Calculated properties

* Li3AlSiO5 [Pna21]: r²SCAN S_vib(50 K) 3 J/(mol K), S_vib(100 K) 19 J/(mol K), S_vib(200 K) 72 J/(mol K), S_vib(298 K) 127 J/(mol K), S_vib(600 K) 263 J/(mol K), S_vib(1000 K) 381 J/(mol K)
* ScHfRuIr [Imm2]: PBEsol+DMFT Sommerfeld coefficient γ 2.092 mJ/(mol K²)
* Y2ScSn2 [P4/mbm]: r²SCAN E_above_hull 61 meV atom⁻¹, cohesive energy of the solid 4.55 eV atom⁻¹, density of states at the Fermi energy 0.75 per eV per atom, unrenormalized Sommerfeld coefficient γ_0 8.85 mJ/(mol K²), volumetric mass density 5.68 g cm⁻³, DFT+SOC formation energy -0.793 eV atom⁻¹
* HfTe5 [Cmcm]: r²SCAN+rVV10 E_above_hull 0.0 meV atom⁻¹, cohesive energy of the solid 3.70 eV atom⁻¹, density of states at the Fermi energy 0.04 per eV per atom, unrenormalized Sommerfeld coefficient γ_0 0.48 mJ/(mol K²), volumetric mass density 6.72 g cm⁻³, DFT+SOC formation energy -0.497 eV atom⁻¹ [measured: density 6.806 g/cm³ (298 K, pycnometry)]
* ScTi2Ir9 [P4/mmm]: r²SCAN E_above_hull 7 meV atom⁻¹, cohesive energy of the solid 7.20 eV atom⁻¹, density of states at the Fermi energy 0.90 per eV per atom, unrenormalized Sommerfeld coefficient γ_0 25.3 mJ/(mol K²), volumetric mass density 17.81 g cm⁻³, DFT+SOC formation energy -0.733 eV atom⁻¹
* NbO2 [P-1]: r²SCAN constant-volume heat capacity (Cv, 50 K) 6.6 J/(mol K), constant-volume heat capacity (Cv, 100 K) 20.7 J/(mol K), constant-volume heat capacity (Cv, 200 K) 44.1 J/(mol K), constant-volume heat capacity (Cv, 298 K) 56.7 J/(mol K), constant-volume heat capacity (Cv, 600 K) 69.3 J/(mol K), constant-volume heat capacity (Cv, 1000 K) 72.9 J/(mol K) [measured: NbO2 (I41/a): heat capacity 13.74 cal/(mol K) (298 K)]
* PH4Br [P4/nmm]: r²SCAN+rVV10 S_vib(50 K) 15.6 J/(mol K), S_vib(100 K) 40.8 J/(mol K), S_vib(200 K) 78.0 J/(mol K), S_vib(298 K) 105.6 J/(mol K), S_vib(600 K) 167.4 J/(mol K), S_vib(1000 K) 225.0 J/(mol K) [measured: standard entropy 26.3 cal/(mol K) (298 K)]
* Al2Ge2O7 [C2/c]: r²SCAN equilibrium volume at room temperature 11.55 A^3/atom, mass density at room temperature 4.07 g cm⁻³, B_static 116 GPa, volumetric elastic modulus at 0 K 114 GPa, volumetric elastic modulus at room temperature 114 GPa, C_p(300 K) 185 J/(mol K) [measured: volume 11.39 Å³/atom (diffraction)]
* Sc3RhAl3Ge2 [P-62m]: r²SCAN E_above_hull 0.0 meV atom⁻¹, cohesive energy of the solid 4.93 eV atom⁻¹, density of states at the Fermi energy 0.30 per eV per atom, unrenormalized Sommerfeld coefficient γ_0 6.30 mJ/(mol K²), volumetric mass density 4.94 g cm⁻³
* CoAl5 [Pmma]: r²SCAN E_above_hull 79 meV atom⁻¹, cohesive energy of the solid 3.96 eV atom⁻¹, density of states at the Fermi energy 0.28 per eV per atom, unrenormalized Sommerfeld coefficient γ_0 3.96 mJ/(mol K²), volumetric mass density 3.49 g cm⁻³
* Sc2Ru3Co [R-3m]: PBEsol+DMFT Sommerfeld coefficient γ 16.200 mJ/(mol K²)
* Pt2Cu3Au3 [Immm]: r²SCAN E_above_hull 56 meV atom⁻¹, cohesive energy of the solid 4.22 eV atom⁻¹, density of states at the Fermi energy 0.41 per eV per atom, unrenormalized Sommerfeld coefficient γ_0 7.76 mJ/(mol K²), volumetric mass density 16.42 g cm⁻³, DFT+SOC formation energy -0.063 eV atom⁻¹
* Ir2MoAl [P4/mmm]: r²SCAN E_above_hull 11 meV atom⁻¹, cohesive energy of the solid 6.55 eV atom⁻¹, density of states at the Fermi energy 0.24 per eV per atom, unrenormalized Sommerfeld coefficient γ_0 2.24 mJ/(mol K²), volumetric mass density 14.95 g cm⁻³, DFT+SOC formation energy -0.661 eV atom⁻¹
* LiMoPO [Pmma], ε_biax = +2.4% in the (100) plane: PBEsol+DMFT Sommerfeld coefficient γ 11.616 mJ/(mol K²)
* glassy Ta2O5-BaO-Al2O3 (molar ratio 38.5:46.2:15.4): r²SCAN+rVV10 (remark: a learned potential made the glass) S_vib(300 K) 2.66 k_B per atom, zero-point vibrational energy (ZPVE) 68.9 meV atom⁻¹
* Sc2MnAl3 [P63/mmc]: r²SCAN E_above_hull 0.0 meV atom⁻¹, cohesive energy of the solid 4.18 eV atom⁻¹, density of states at the Fermi energy 0.55 per eV per atom, unrenormalized Sommerfeld coefficient γ_0 7.86 mJ/(mol K²), volumetric mass density 3.52 g cm⁻³
* BaAgGa2Al [I-4m2]: r²SCAN E_above_hull 32 meV atom⁻¹, cohesive energy of the solid 3.22 eV atom⁻¹, density of states at the Fermi energy 0.37 per eV per atom, unrenormalized Sommerfeld coefficient γ_0 4.40 mJ/(mol K²), volumetric mass density 5.98 g cm⁻³
* KSb(PO4)2 [R-3]: r²SCAN S_vib(50 K) 20 J/(mol K), S_vib(100 K) 62 J/(mol K), S_vib(200 K) 146 J/(mol K), S_vib(298 K) 217 J/(mol K), S_vib(600 K) 378 J/(mol K), S_vib(1000 K) 517 J/(mol K)
* Ca4Rh7Bi6 [Im-3m]: r²SCAN E_above_hull 0.0 meV atom⁻¹, cohesive energy of the solid 4.09 eV atom⁻¹, density of states at the Fermi energy 0.36 per eV per atom, unrenormalized Sommerfeld coefficient γ_0 14.4 mJ/(mol K²), volumetric mass density 9.90 g cm⁻³, DFT+SOC formation energy -0.514 eV atom⁻¹
* TaNb2Pd [P4mm]: r²SCAN E_above_hull 82 meV atom⁻¹, cohesive energy of the solid 6.35 eV atom⁻¹, density of states at the Fermi energy 1.00 per eV per atom, unrenormalized Sommerfeld coefficient γ_0 9.40 mJ/(mol K²), volumetric mass density 11.39 g cm⁻³, DFT+SOC formation energy -0.122 eV atom⁻¹
* ordered AgTe0.5Se1.5 [Cc]: r²SCAN+rVV10 E_above_hull 4 meV atom⁻¹, cohesive energy of the solid 2.90 eV atom⁻¹, density of states at the Fermi energy 0.06 per eV per atom, unrenormalized Sommerfeld coefficient γ_0 0.42 mJ/(mol K²), volumetric mass density 7.05 g cm⁻³, DFT+SOC formation energy -0.071 eV atom⁻¹
* RhPt2Ge4 [C2/m]: r²SCAN E_above_hull 49 meV atom⁻¹, cohesive energy of the solid 5.04 eV atom⁻¹, density of states at the Fermi energy 0.22 per eV per atom, unrenormalized Sommerfeld coefficient γ_0 3.64 mJ/(mol K²), volumetric mass density 11.05 g cm⁻³, DFT+SOC formation energy -0.406 eV atom⁻¹
* a-Ni50B25W17Ta8: r²SCAN (remark: a learned potential made the glass) DOS at E_F 0.62 per eV per atom, bare linear-in-T coefficient of the electronic specific heat 1.8 ×10⁻⁴ k_B/K per atom
* LaNb2Al4 [I4/mmm]: PBEsol+DMFT Sommerfeld coefficient γ 14.917 mJ/(mol K²)
* SrAg2S2 [P-3m1]: r²SCAN S_vib(50 K) 37.5 J/(mol K), S_vib(100 K) 87.5 J/(mol K), S_vib(200 K) 159.5 J/(mol K), S_vib(298 K) 206.0 J/(mol K), S_vib(600 K) 291.0 J/(mol K), S_vib(1000 K) 354.5 J/(mol K)
* K2TiF5 [Immm], (100) surface, 6.0 Å film: PBEsol+DMFT Sommerfeld coefficient γ 34.536 mJ/(mol K²)
* Li4MoO5 [P-1]: r²SCAN+U, quasi-harmonic to first order, at constant pressure, with the electrons' part, if any r2SCAN+U isobaric heat capacity at room temperature 193 J/(mol K)
* Hf5TaCo6 [Immm]: r²SCAN E_above_hull 19 meV atom⁻¹, cohesive energy of the solid 6.04 eV atom⁻¹, density of states at the Fermi energy 0.51 per eV per atom, unrenormalized Sommerfeld coefficient γ_0 14.4 mJ/(mol K²), volumetric mass density 12.63 g cm⁻³, DFT+SOC formation energy -0.369 eV atom⁻¹
* Zr4TaZn3 [P4/mmm]: r²SCAN E_above_hull 51 meV atom⁻¹, cohesive energy of the solid 4.58 eV atom⁻¹, density of states at the Fermi energy 0.68 per eV per atom, unrenormalized Sommerfeld coefficient γ_0 12.88 mJ/(mol K²), volumetric mass density 8.09 g cm⁻³, DFT+SOC formation energy -0.193 eV atom⁻¹
* Y2ScAg2 [P4/mbm]: r²SCAN E_above_hull 62 meV atom⁻¹, cohesive energy of the solid 3.80 eV atom⁻¹, density of states at the Fermi energy 0.97 per eV per atom, unrenormalized Sommerfeld coefficient γ_0 11.40 mJ/(mol K²), volumetric mass density 5.85 g cm⁻³
* Bi3Al5O12 [Ia-3d]: r²SCAN constant-volume heat capacity (Cv, 50 K) 56 J/(mol K), constant-volume heat capacity (Cv, 100 K) 134 J/(mol K), constant-volume heat capacity (Cv, 200 K) 280 J/(mol K), constant-volume heat capacity (Cv, 298 K) 366 J/(mol K), constant-volume heat capacity (Cv, 600 K) 456 J/(mol K), constant-volume heat capacity (Cv, 1000 K) 482 J/(mol K)
* CaSnSe2 [R-3m]: r²SCAN S(298.15 K) 169.88 J/(mol K)